Calculated properties

Formula, Space group, System, Method, Remark, Result, observed
MnPdZn, P4/mmm, (100) surface, r²SCAN, -, surface energy 1.31 J/m2, -
a-Sn0.8Lu0.2O1.9–4H-SiC interface, -, -, r²SCAN, a learned potential made the glass, insulator density 6.795 g/cm³; insulator's optical permittivity 3.932, -
Ga1 La1 Pd2, No. 62, -, r²SCAN, -, permittivity at 633 nm (ε1) -0.52; permittivity at 633 nm (ε2) 19, -
Li2AgRhF8, Cmmm, -, r2SCAN shifted to the HSE06 gap, -, refractive index at long wavelengths 1.81; electronic permittivity 3.29; refractive index at 589 nm 2.09; birefringence at long wavelengths 0.345; birefringence at 589 nm 0.637; onset of direct absorption at 1 per μm 2.07 eV, -
zinc-blende BAs, -, -, GFN1-xTB (tight binding), -, volume 13.1 Å³/atom, volume 13.63 Å³/atom (diffraction)
BaSc4Zn5, P4/mmm, -, r²SCAN, -, absorption of a small sphere in water (400 to 700 nm) 19 μm²/μm³; absorption of a small sphere in water (700 to 1350 nm) 7.3 μm²/μm³, -
willemite-type Zn2GeO4, -, -, r²SCAN, -, calculated least direct gap 2.73 eV, "band gap 4.4 eV (powder, diffuse reflectance)"
ordered Hg0.25Zn0.75Se(110) surface, No. 31, -, r²SCAN, -, surface energy 0.30 J/m2, -
CaAu2F8, P4/mcc, -, r²SCAN, -, shear modulus 17.8 GPa; Young's modulus 41.8 GPa; Poisson ratio 0.18; density 5.49 g/cm³; hydrostatic bulk modulus 19.9 GPa; universal anisotropy index 0.50, -
amorphous Si51Al49 oxynitride with 12% N, -, -, r2SCAN+rVV10, a learned potential made the glass, density 2.72 g/cm³, -
"Zr5Si3(0001) deposited on NiB(111), coincidence cell 3", -, -, r2SCAN+rVV10, -, work of separation 3.53 J/m²; shortest distance across 2.07 Å; contact potential -1.32 eV, -
YNbO4(010) deposited on CaMg2As2(0001), -, -, r2SCAN+rVV10 with HSE06 band edges, -, valence offset (film less substrate) -4.74 eV; conduction offset (film less substrate) -1.40 eV, -
Cs2 Cu1 Fe1 H6, No. 164, -, r²SCAN, -, calculated band gap 0.93 eV, -
Al1 Cr1 Pt1 Se4, No. 115, -, r2SCAN+rVV10, -, volume 22.6 Å³/atom, -
Al2 Se1 Te2, No. 36, -, HSE, -, calculated least direct gap 2.44 eV; calculated band gap with spin-orbit coupling 2.33 eV, -
Ag2 Ba1 Hf1 S2 Se1 Te1, No. 1, -, optB88-vdW, -, calculated smallest direct gap 1.748 eV, -
HfMnIr2, Pmmm, -, r²SCAN, -, mean Bader charge (Hf) 1.80 e; mean Bader charge (Mn) 0.89 e; mean Bader charge (Ir) -1.35 e, -
Nb2CuCS2, P3m1, at 2.5 GPa, GGA-PBEsol, -, lowest optical phonon at the zone centre (negative if imaginary) 100.6 cm⁻¹, -
Au9 Hf1, No. 12, -, r²SCAN, -, elastic constant (C11) 188 GPa; elastic constant (C12) 149 GPa; elastic constant (C13) 129 GPa; elastic constant (C22) 185 GPa; elastic constant (C23) 139 GPa; elastic constant (C33) 195 GPa, -
Ba3CaMo2O9, C2, at 300 K, r2SCAN+U, -, lattice thermal conductivity 2.4 W/(m K); isotopically pure lattice thermal conductivity 2.4 W/(m K); lattice thermal conductivity in 100 nm grains 2.0 W/(m K); lattice thermal diffusivity 1.0 mm²/s; isochoric heat capacity 2.35 MJ/(m³ K); heat capacity weighted anharmonic linewidth percent of frequency 3.1, -
Au3 Cu7, No. 12, -, PET-OMat-S (machine-learned potential), without LO-TO splitting, highest zone-center phonon 206 cm-1, -
C4H10Cl2N2NiO2, No. 14, -, r2SCAN+rVV10 shifted to the HSE06 gap, -, onset of direct absorption at 1 per μm 5.98 eV; calculated onset above band gap 0.83 eV; onset of direct absorption at 10 per μm 6.88 eV; direct absorption at 589 nm 0.00 per μm; efficiency of an ideal solar cell 0.5 μm thick by direct absorption 0.0 %, -
MgZrTeO6, P-31c, -, r²SCAN, -, "rms displacement at 298 K (Mg, c) 0.089 Å; rms displacement at 298 K (Mg, perpendicular to c) 0.093 Å; rms displacement at 298 K (Zr, c) 0.119 Å; rms displacement at 298 K (Zr, perpendicular to c) 0.064 Å; rms displacement at 298 K (Te, c) 0.066 Å; rms displacement at 298 K (Te, perpendicular to c) 0.058 Å", -
BaSn2As2, R-3m, -, r2SCAN+rVV10, -, bulk modulus 46 GPa, -
C12H8INO2, No. 43, -, r2SCAN+rVV10, -, nearest neighbours (C–H) 1.08 Å; nearest neighbours (O–N) 1.23 Å; nearest neighbours (C–C) 1.38 Å; nearest neighbours (C–I) 2.10 Å, -
Ir1 Na1 O6 Pb2, No. 146, "neutral point defect V_Na, supercell size: 40 atoms", r²SCAN, -, mean outward shift of the defect site's first shell of neighbours 0.028 Å; largest shift of a host atom 0.286 Å, -
Ta2NbB2, Cmmm, -, r²SCAN, -, bulk modulus 263 GPa, -
F1 P1 Sr1, No. 63, -, r²SCAN, -, interband ε2 (3 eV) 0.22; interband ε2 (5 eV) 4.4, -
Cs2(C6HO4Cl2)2(C6H2O4Cl2)·6H2O, P-1, -, r2SCAN+rVV10, -, gap slope with pressure 46.0 meV/GPa; calculated gap slope with log volume -0.93 eV; calculated least direct gap slope with log volume -0.93 eV; hydrostatic bulk modulus 20.3 GPa, -
As1 F3 O1, No. 1, n-type carriers, r2SCAN + SOC, -, Seebeck coefficient at 600 K (doping 1e+18 per cm³) -551 μV/K; Seebeck coefficient at 600 K (doping 1e+19 per cm³) -354 μV/K; Seebeck coefficient at 600 K (doping 1e+20 per cm³) -170 μV/K; Seebeck coefficient at 600 K (doping 1e+21 per cm³) -53 μV/K, -
Rh2 Si2 Y1, No. 139, Rh 3d5/2 photoelectron line, HSE, -, binding energy from the Fermi level 305.90 eV, -
CaMgIn2Al, I-4m2, -, MACE-MPA-0 (machine-learned potential), -, lowest optical phonon at the zone centre (negative if imaginary) 54.40 cm⁻¹, -